| Compound | Space group | System | Theory | Result | experiment |
|---|---|---|---|---|---|
| HgIn2Te3Se | Cm | - | r2SCAN+D3(BJ) | hole mass (harmonic mean over directions) 0.486 m_e; energy of mixing from HgIn2Se4 and HgIn2Te4 in the P-42m structure 7.445 meV/atom | - |
| Am3TaO6 | P21/c | - | r2SCAN meta-GGA | hole mass (at 10° from the normal to the bc plane) 14 m_e; hole mass (along b) 21 m_e; hole mass (at 10° from c) 28 m_e | - |
| Ba4FeTaO8 | Cmmm | - | r2SCAN+U | volume 15.8 Å³ per atom | - |
| HgSc2S4 | #227 | - | HSE06 hybrid DFT | calculated band gap 1.13 eV | - |
| Ag4V2O7 | Pbca | on the r2SCAN structure | r2SCANh | calculated least direct gap 2.48 eV | - |
| GaSe/TeO2 bilayer | - | - | r2SCAN+rVV10 | binding energy 13.48 meV/Å²; spacing 3.182 Å; interface dipole 0.029 eV | - |
| Ac4N2SeO2 | #12 | - | MACE-MPA-0 (machine-learned potential) | highest zone-centre vibration of the computed cell 432.3 cm⁻¹ | - |
| MnRuP | #62 | - | r2SCAN meta-GGA | field gradient Vzz (Mn) -1.14 ×10²¹ V/m²; field gradient's asymmetry (Mn) 0.76; quadrupole coupling size (Mn) 9.12 MHz; highest NQR line (Mn) 2.51 MHz; field gradient Vzz (Ru) -3.52 ×10²¹ V/m²; field gradient's asymmetry (Ru) 0.37 | - |
| V2Ni2Ga | #65 | - | r2SCAN meta-GGA | plasma frequency 3.31 eV; rms Fermi velocity 2.82 ×10⁵ m/s; resistivity times mean free path 14.0 ×10⁻¹⁶ Ω m²; lowest plasma frequency 2.21 eV; highest plasma frequency 4.07 eV; resistivity times mean free path along best axis 9.92 ×10⁻¹⁶ Ω m² | - |
| LiBeN | P21/c | - | AFQMC on cohesion (with the RPA's size correction) | cohesive energy by AFQMC 4.327 eV per atom; share of the cohesive energy that comes from correlation 33 % | - |
| YNiNbO5 | P-1 | - | r2SCAN+U | lead of parallel spins over the best other order -49 meV per magnetic atom | - |
| alpha-aluminum orthoarsenate | - | - | r2SCAN+rVV10 | bulk modulus 38 GPa | bulk modulus = 36 GPa (low-quartz type, single crystal, single-crystal X-ray diffraction in diamond-anvil cell) |